Computed values

| Formula | Symmetry | System | Functional | Result | observed |
|---|---|---|---|---|---|
| Sr3PbTe4 | P4/mmm, No. 123 | - | r²SCAN+rVV10 shifted to the HSE06 gap | calculated energy difference ΔE (absorption onset minus band gap) 0.02 eV; optical absorption edge at 10 μm⁻¹ (direct transitions only) 2.18 eV; optical absorption coefficient for vertical transitions at a wavelength of 589 nm 5.4 per μm; ideal solar conversion efficiency of a 0.5 micron thick PV cell without phonon-assisted absorption 25.2 % | - |
| Cu6TaNbS8 | P-4m2 | at 600 K | r2SCAN | κph 1.9 W/(m K); kL (no isotope scattering) 1.9 W/(m K); lattice thermal conductivity including grain-boundary scattering (100 nm grains) 1.4 W/(m K); lattice thermal diffusivity 0.95 mm²/s; constant-volume volumetric heat capacity ρc_v 1.95 MJ/(m³ K); heat-capacity-weighted anharmonic linewidth-to-frequency ratio in percent 5.7 | - |
| BaTlInAs2 | C2/m, No. 12 | - | r²SCAN+rVV10 | mean Ba Bader volume 28.4 Å^3; mean Tl Bader volume 33.9 Å^3; mean In Bader volume 22.5 Å^3; mean As Bader volume 33.2 Å^3 | - |
| Zr3CN2 | Immm, No. 71 | - | r2SCAN | E_f -1.68 eV atom⁻¹ | - |
| RbAgSO4 | P31c | - | r2SCAN | electron band mass 0.59 m_e | - |
| zinc blende TaN | - | - | TPSS | cell volume per atom 13.4 Å^3/atom | TaN (P6/mmm): volume 11.31 Å³/atom (diffraction) |
| Na2CeWN4 | Pmn21, No. 31 | - | r2SCAN | 5d-projected electron count per Ce site in the occupied bands 1.7; normalized first moment of the occupied Ce 5d projected density of states about the VBM -2.56 eV; 4f-projected electron count per Ce site in the occupied bands 0.9; normalized first moment of the occupied Ce 4f projected density of states about the VBM -1.25 eV; 5d-projected electron count per W site in the occupied bands 3.5; normalized first moment of the occupied W 5d projected density of states about the VBM -3.42 eV | - |
| Rb5CdF8 | I-4, No. 82 | - | r2SCAN | magnetization 0.046 T; spin polarization at EF -99 % | - |
| Ruddlesden-Popper Ba2ZrO4 | - | - | GW (G0W0 from r²SCAN) | calculated Eg^dir 5.38 eV; Z(VBM) 0.76; quasiparticle residue at the bottom of the conduction band 0.82; calculated energy gap including spin-orbit interaction 5.20 eV; calculated minimum direct band gap with spin-orbit coupling 5.36 eV | - |
| Pm-3m Fe4N(110) on P3121 Te(10-10) | - | - | r²SCAN+rVV10 | shortest distance across the interface 2.65 Å; interfacial dipole -0.78 eV | - |
| LaNbS4 | P-1, No. 2 | - | r²SCAN+rVV10 | calculated density 4.61 g cm⁻³; E_compound − E_competing phases 62 meV atom⁻¹; energy of cohesion 5.53 eV atom⁻¹; total DOS at the Fermi energy 0.30 per eV per atom | - |
| Zr2TaAlB8 | P6/mmm, No. 191 | - | r2SCAN | E_f -0.69 eV atom⁻¹ | - |
| Fm-3m BaTe(100)/P63/mmc Sc2O2S(0001) heterostructure | - | - | r²SCAN+rVV10 with HSE06 band edges | valence band discontinuity ΔEv (positive if higher in the film) 1.12 eV; conduction band discontinuity ΔEc (positive if higher in the film) -0.0838 eV | - |
| YbTa2B6 | P6/mmm | - | r2SCAN | cell volume per atom 9.7 Å^3/atom | - |
| RbAlF4 | P4/mbm, No. 127 | - | r²SCAN shifted to the HSE06 gap | n⊥c (λ = 589 nm) 1.42; refractive index at 589 nm for light polarized along c 1.41 | - |
| MgCdSeS(10-14) surface | R3m, No. 160 | top layer Mg, then S, from the bulk band edges | HSE06 | valence band maximum below the vacuum level 5.79 eV | - |